{"formula": "tetragonal WO3", "sg": "P4/nmm", "xc": "PBEsol", "shear modulus (VRH average) [GPa]": 100.2, "E_VRH [GPa]": 255.1, "ΔE relative to P6/mmm [meV atom⁻¹]": -16.99, "Voigt-Reuss-Hill Poisson ratio ν_VRH": 0.274, "v_L (polycrystal) [km s⁻¹]": 6.820}
{"formula": "NbMoN2", "sg": "Pmm2", "xc": "PET-OMat-S (machine-learned potential)", "shear modulus (VRH average) [GPa]": 182.1, "E_VRH [GPa]": 463.8, "Voigt-Reuss-Hill Poisson ratio ν_VRH": 0.273, "v_L (polycrystal) [km s⁻¹]": 8.295, "polycrystalline transverse sound velocity [km s⁻¹]": 4.634, "Debye temperature Θ_D from the average sound velocity [K]": 698.9}
{"formula": "AlB2-type TiB2", "sg": "P6/mmm", "case": "P = 7.5 GPa", "measured": "TiB2 (P6/mmm) at ambient pressure: shear modulus 262.6 GPa (single crystal, 300 K, rectangular parallelepiped resonance), Young's modulus 570 GPa (ceramic, commercial tile, manufacturer's static value), C11 654.5 GPa (single crystal, 300 K, rectangular parallelepiped resonance), C12 48 GPa (single crystal, dynamic resonance), C13 95.25 GPa (single crystal, 300 K), C33 432 GPa (single crystal, dynamic resonance)", "xc": "PET-OMAD-S (machine-learned potential)", "shear modulus (VRH average) [GPa]": 267.9, "E_VRH [GPa]": 604.7, "elastic stiffness c11 [GPa]": 699.1, "elastic stiffness c12 [GPa]": 90.43, "elastic stiffness c13 [GPa]": 104.2, "elastic stiffness c33 [GPa]": 478.7}
{"formula": "VZr2N3", "sg": "I4/mmm", "xc": "MACE-MPA-0 (machine-learned potential)", "remark": "not the ground state", "shear modulus (VRH average) [GPa]": 110.3, "E_VRH [GPa]": 286.5, "elastic stiffness c11 [GPa]": 399.2, "elastic stiffness c12 [GPa]": 170.6, "elastic stiffness c13 [GPa]": 150.0, "elastic stiffness c33 [GPa]": 398.6}
{"formula": "ScGaAl2N4", "sg": "P4mm", "xc": "PET-MAD-S 1.6 (machine-learned potential)", "shear modulus (VRH average) [GPa]": 171.8, "E_VRH [GPa]": 413.2, "elastic stiffness c11 [GPa]": 505.8, "elastic stiffness c12 [GPa]": 46.19, "elastic stiffness c13 [GPa]": 149.8, "elastic stiffness c33 [GPa]": 380.4}
{"formula": "Hg4Te3Se", "sg": "P-43m", "xc": "PBE", "shear modulus (VRH average) [GPa]": 12.30, "E_VRH [GPa]": 33.14, "maximum phonon frequency at Γ (simulation cell) [cm^-1]": 135.9, "ΔH_mix relative to HgTe (F-43m) and HgSe (F-43m) [meV atom⁻¹]": 8.117, "Voigt-Reuss-Hill Poisson ratio ν_VRH": 0.347, "v_L (polycrystal) [km s⁻¹]": 2.662}
{"formula": "InAuPdSn", "sg": "P3m1", "xc": "SevenNet-0 (machine-learned potential)", "shear modulus (VRH average) [GPa]": 11.40, "E_VRH [GPa]": 32.64, "elastic stiffness c11 [GPa]": 85.94, "elastic stiffness c12 [GPa]": 76.43, "elastic stiffness c13 [GPa]": 65.96, "elastic stiffness c33 [GPa]": 132.5}
{"formula": "GeSi3", "sg": "Fmm2", "case": "-1% strain applied along the [100] axis", "xc": "PBEsol", "shear modulus (VRH average) [GPa]": 42.46, "E_VRH [GPa]": 108.7, "ΔE vs. the undeformed cell [meV atom⁻¹]": 1.070, "uniaxial tensile stress (negative in compression) [GPa]": -1.625, "Voigt-Reuss-Hill Poisson ratio ν_VRH": 0.280, "v_L (polycrystal) [km s⁻¹]": 6.796}
{"formula": "In2GaAs2Sb", "sg": "I-4m2", "xc": "MACE-MPA-0 (machine-learned potential)", "shear modulus (VRH average) [GPa]": 21.00, "E_VRH [GPa]": 55.08, "elastic stiffness c11 [GPa]": 79.85, "elastic stiffness c12 [GPa]": 23.41, "elastic stiffness c13 [GPa]": 41.15, "elastic stiffness c33 [GPa]": 66.83}
{"formula": "CaBGeH", "sg": "P3m1", "xc": "PET-OMAD-S (machine-learned potential)", "shear modulus (VRH average) [GPa]": 76.47, "E_VRH [GPa]": 174.6, "elastic stiffness c11 [GPa]": 240.1, "elastic stiffness c12 [GPa]": 19.59, "elastic stiffness c13 [GPa]": 23.66, "elastic stiffness c33 [GPa]": 138.4}
{"formula": "TiIr3", "sg": "I4/mmm", "xc": "PET-OMAD-S (machine-learned potential)", "shear modulus (VRH average) [GPa]": 180.6, "E_VRH [GPa]": 451.0, "elastic stiffness c11 [GPa]": 470.6, "elastic stiffness c12 [GPa]": 231.3, "elastic stiffness c13 [GPa]": 198.6, "elastic stiffness c33 [GPa]": 491.9}
{"formula": "zinc-blende CuBr", "measured": "C11 43.5 GPa, C12 34.9 GPa, C44 14.7 GPa", "xc": "GFN1-xTB (tight binding)", "shear modulus (VRH average) [GPa]": 11.71, "E_VRH [GPa]": 32.64, "elastic stiffness c11 [GPa]": 60.08, "elastic stiffness c12 [GPa]": 46.52, "elastic stiffness c44 [GPa]": 16.89, "Voigt-Reuss-Hill Poisson ratio ν_VRH": 0.393}
{"formula": "TaTiC2", "sg": "P4/mmm", "xc": "PET-OMAD-S (machine-learned potential)", "shear modulus (VRH average) [GPa]": 171.1, "E_VRH [GPa]": 423.9, "elastic stiffness c11 [GPa]": 489.2, "elastic stiffness c12 [GPa]": 217.1, "elastic stiffness c13 [GPa]": 100.0, "elastic stiffness c33 [GPa]": 623.7}
{"formula": "K2AuP", "sg": "Cmcm", "xc": "PET-OMAD-S (machine-learned potential)", "shear modulus (VRH average) [GPa]": 10.26, "E_VRH [GPa]": 26.58, "Voigt-Reuss-Hill Poisson ratio ν_VRH": 0.296, "v_L (polycrystal) [km s⁻¹]": 2.751, "polycrystalline transverse sound velocity [km s⁻¹]": 1.482, "Debye temperature Θ_D from the average sound velocity [K]": 163.8}
{"formula": "HgMgBi", "sg": "P4/nmm", "xc": "SevenNet-0 (machine-learned potential)", "shear modulus (VRH average) [GPa]": 5.37, "E_VRH [GPa]": 15.37, "elastic stiffness c11 [GPa]": 47.83, "elastic stiffness c12 [GPa]": 24.63, "elastic stiffness c13 [GPa]": 37.78, "elastic stiffness c33 [GPa]": 56.57}
{"formula": "Li", "sg": "Fm-3m", "measured": "Li (bcc, Im-3m): Poisson's ratio 0.362 (298 K, annealed); Li (phase not stated): Young's modulus 11.47 GPa (83 K); Li (β (bcc, A2), Im-3m): shear modulus 4.2 GPa", "xc": "PET-OMAD-S (machine-learned potential)", "shear modulus (VRH average) [GPa]": 6.43, "E_VRH [GPa]": 16.62, "elastic stiffness c11 [GPa]": 17.19, "elastic stiffness c12 [GPa]": 11.55, "elastic stiffness c44 [GPa]": 11.04, "Voigt-Reuss-Hill Poisson ratio ν_VRH": 0.294}
{"formula": "rutile GeO2", "sg": "P42/mnm", "case": "started as rutile", "measured": "shear modulus 150 GPa (tetragonal), Young's modulus 378 GPa (tetragonal, isotropic average), C11 337.2 GPa (rutile structure, 298 K), C12 188.2 GPa (rutile structure, 298 K), C13 187.4 GPa (single crystal, ultrasonics)", "xc": "PBEsol", "shear modulus (VRH average) [GPa]": 131.1, "E_VRH [GPa]": 330.3, "elastic stiffness c11 [GPa]": 289.5, "elastic stiffness c12 [GPa]": 172.3, "elastic stiffness c13 [GPa]": 167.6}
{"formula": "NaLi3Br4", "sg": "Pm-3m", "xc": "PBE", "shear modulus (VRH average) [GPa]": 14.54, "E_VRH [GPa]": 36.24, "maximum phonon frequency at Γ (simulation cell) [cm^-1]": 200.2, "ΔH_mix relative to NaBr (Fm-3m) and LiBr (Fm-3m) [meV atom⁻¹]": 25.29, "Voigt-Reuss-Hill Poisson ratio ν_VRH": 0.246, "v_L (polycrystal) [km s⁻¹]": 3.611}
{"formula": "HfZrC", "sg": "R3m", "xc": "PET-OMAD-S (machine-learned potential)", "shear modulus (VRH average) [GPa]": 39.16, "E_VRH [GPa]": 106.2, "elastic stiffness c11 [GPa]": 250.0, "elastic stiffness c12 [GPa]": 67.71, "elastic stiffness c13 [GPa]": 63.43, "elastic stiffness c33 [GPa]": 219.1}
{"formula": "α-AlH3", "xc": "PET-OMAD-S (machine-learned potential)", "shear modulus (VRH average) [GPa]": 21.83, "E_VRH [GPa]": 54.00, "elastic stiffness c11 [GPa]": 73.18, "elastic stiffness c12 [GPa]": -9.26, "elastic stiffness c13 [GPa]": 29.39, "elastic stiffness c33 [GPa]": 82.96}
{"formula": "LiAlGeO4", "sg": "I-4", "xc": "PET-MAD-S 1.6 (machine-learned potential)", "shear modulus (VRH average) [GPa]": 36.97, "E_VRH [GPa]": 92.93, "elastic stiffness c11 [GPa]": 88.08, "elastic stiffness c12 [GPa]": 35.21, "elastic stiffness c13 [GPa]": 58.11, "elastic stiffness c33 [GPa]": 115.1}
{"formula": "InN", "sg": "F-43m", "measured": "InN (P63mc): Vickers hardness 11.2 GPa", "xc": "r2SCAN", "shear modulus (VRH average) [GPa]": 55.08, "E_VRH [GPa]": 146.1, "ΔE relative to the WZ phase [meV atom⁻¹]": 13.05, "Voigt-Reuss-Hill Poisson ratio ν_VRH": 0.326, "hardness (Vickers, empirical estimate) [GPa]": 8.317, "v_L (polycrystal) [km s⁻¹]": 5.579}
{"formula": "3R-CuInO2", "xc": "PBEsol", "shear modulus (VRH average) [GPa]": 37.21, "E_VRH [GPa]": 102.4, "elastic stiffness c11 [GPa]": 180.9, "elastic stiffness c12 [GPa]": 79.59, "elastic stiffness c13 [GPa]": 110.9}
{"formula": "β-PbF2", "case": "P = 10 GPa", "measured": "PbF2 (cubic, Fm-3m) at ambient pressure: C11 88.8 GPa (single crystal, 300 K), C12 47.2 GPa (single crystal, 300 K), C44 24.54 GPa (single crystal, 300 K); PbF2 (fluorite, Fm-3m) at ambient pressure: shear modulus 22.97 GPa (300 K, Hill average of single-crystal elastic constants, ultrasonic pulse); PbF2 (β, Fm-3m) at ambient pressure: Young's modulus 60.6 GPa", "xc": "PBEsol", "shear modulus (VRH average) [GPa]": 22.49, "E_VRH [GPa]": 63.55, "elastic stiffness c11 [GPa]": 153.3, "elastic stiffness c12 [GPa]": 106.1, "elastic stiffness c44 [GPa]": 21.76}